DFT results

compound	space group	system	method	result	measured
TiNbS₆	Pm	-	r²SCAN+D4	formation enthalpy -1.06 eV per atom	-
ordered Rb₀.₅Li₀.₅SbO₃	P3̄1m	-	r²SCAN+rVV10	crystal density 4.56 g/cm^3; E_coh 4.36 eV per atom	-
EuTa₂Os₄Si₂	I4/mmm	-	DFT-r2SCAN	bulk modulus B 176 GPa	-
Hf3Be	P63/mmc	-	DFT-PBE	mean density of states in a window of roughly ±0.4 eV centred on E_F 0.878 states/eV per atom	-
Li9NS3	Pm-3m	-	DFT-r2SCAN	conduction-band density of states effective mass 0.61 m_e; minimum directional electron effective mass 0.39 m_e; largest principal value of the conduction-band effective mass tensor 0.39 m_e; splitting between the lowest and next conduction bands at the conduction band minimum 0.00 eV; valence-band DOS effective mass 5.31 m_e; smallest principal effective mass of holes 2.17 m_e	-
SOBr2	P21/c	-	r²SCAN+D4	formation enthalpy -0.43 eV per atom	-
La₃CuO₆	C2/m	spin polarization neglected	r²SCAN+U	formation enthalpy -2.99 eV per atom	-
SbNbO₄	Cmmm	8 GPa	DFT-r2SCAN	lowest optical phonon frequency at Γ (imaginary shown as negative) -243.6 cm⁻¹	-
TlSnF₃	Cm	-	r²SCAN+rVV10	elastic shear modulus 8 GPa; elastic modulus (E) 22 GPa	-
PdTe₂	P3̄m1	biaxial ε_∥ = +1.2%, (0001) plane	PET-MAD-S 1.6 (machine-learned potential)	V/N 25.5 Å3/atom	unstrained PdTe2 (P-3m1): volume = 23.90 Å³/atom (113 K, diffraction)
BaYAgTe₃	Cmcm	-	r²SCAN+rVV10	formation enthalpy -1.49 eV per atom	-
KAuS	Cmcm	-	HSEsol	V/N 27.1 Å3/atom	volume = 26.89 Å³/atom (diffraction)
SrCrF₄	P4/mmm	transition: Néel	r²SCAN+U fit to orders	Weiss constant from a fit to ordered spin states -102 K; spin-wave bandwidth from exchange constants fitted to magnetic orderings 14 meV; spin-wave velocity (total-energy mapping) 8.3 km/s	-
Ta2RuCu	I4/mmm	-	DFT-PBEsol	C13 192.3 GPa; C33 346.9 GPa; C44 111.3 GPa; ħω_p (directional average) 5.726 eV; ħω_p,ab 5.826 eV; Drude plasma frequency for light polarized along c 5.518 eV	-
ordered GeS₀.₅Se₀.₅	Pmc2₁	nanosheet, 2L	HSE06@PBE	calculated band gap E_g 1.56 eV	bulk GeS0.5Se0.5 (alloy, Pnma): band gap = 1.38 eV (polarised absorption and photoreflectance)
InGa₃As₃Bi	Amm2	-	DFT-PBEsol	lowest optical phonon frequency at Γ (imaginary shown as negative) 29.99 cm⁻¹	-
CaPb₂As₂	R3̄m	-	rev-vdW-DF2	crystal density 6.97 g/cm^3; energy relative to competing phases -63 meV/atom; DOS at the Fermi level 0.04 per eV per atom	-
PrPt₂B₂C	I4/mmm	-	r²SCAN+rVV10	formation enthalpy -0.70 eV per atom	-
orthorhombic perovskite NaOsO₃	-	-	DFT-r2SCAN	formation enthalpy -1.44 eV per atom	-
PbCdSe₂	R3̄m	-	DFT (LDA)	lowest optical phonon frequency at Γ (imaginary shown as negative) 63.20 cm⁻¹	-
niningerite (MgS)	-	+2% (001) biaxial strain, out-of-plane dimension fixed	GW (G₀W₀@PBE)	calculated E_g (direct) 4.900 eV	-
germanium grown at 610 °C under a hydrogen partial pressure of 10^0 bar with gallium and tin concentrations of 10^20.05 and 10^20 cm⁻³ respectively	-	-	r²SCAN	log₁₀ of the free-hole density n_h in cm⁻³ 20.05; acceptor binding energy 0.00847 eV; log10 of the compensating charge density in cm⁻³ 12.04	-
antifluorite K₂Se	-	2 GPa	DFT (LDA)	calculated band gap E_g 2.32 eV	-
TlZnPO₄	P2₁	-	DFT-r2SCAN	electronic contribution to the dielectric constant from r2SCAN 3.28	-